DFT results

compound	symmetry	system	method	remark	result	measured
TaNb2MoW12	Fmmm	at 8 GPa	r²SCAN	-	lattice constant a 6.317 Å; lattice constant b 8.960 Å; lattice constant c 17.85 Å; density 17.55 g/cm³; mean distance to the nearest neighbour 2.720 Å; shortest distance from Ta to its first shell of neighbours 2.741 Å	-
SrPdF6	R-3, no. 148	-	r²SCAN	-	lattice constant a 5.280 Å; lattice constant c 15.10 Å	-
α-Pt2Si	-	-	r²SCAN	-	lattice constant a 3.944 Å; lattice constant c 5.959 Å	a = 3.933, c = 5.91 Å (tetragonal)
BaGa4Se7	Pc	-	HSE06+D3	-	lattice constant a 7.563 Å; lattice constant b 6.452 Å; lattice constant c 14.515 Å; cell angle β 121.15 degrees	a = 7.625, b = 6.511, c = 14.702 Å (X-ray diffraction, on the paper's own axes)
hemimorphite (Zn4Si2O7(OH)2·H2O)	-	-	r2SCANh	-	lattice constant a 8.412 Å; lattice constant b 10.698 Å; lattice constant c 5.083 Å	a = 8.366, b = 10.714, c = 5.113 Å (70 K, diffraction, on the paper's own axes)
ScVCr2O6	R3, no. 146	-	r²SCAN	not the ground state	lattice constant a 5.105 Å; lattice constant c 13.72 Å; density 4.759 g/cm³; mean distance to the nearest neighbour 1.985 Å	-
Sc3Al2N5	I4/mmm, no. 139	-	PBEsol	-	lattice constant a 3.076 Å; lattice constant c 21.59 Å; density 4.210 g/cm³; mean distance to the nearest neighbour 2.111 Å	-
Ru2IrCo3Ni2	Pmmm, no. 47	(001) biaxial strain, ε = -0.75%	PBEsol	-	lattice constant a 3.548 Å; lattice constant b 3.577 Å; lattice constant c 7.269 Å; density 12.39 g/cm³; mean distance to the nearest neighbour 2.507 Å; shortest distance from Ni to its first shell of neighbours 2.496 Å	-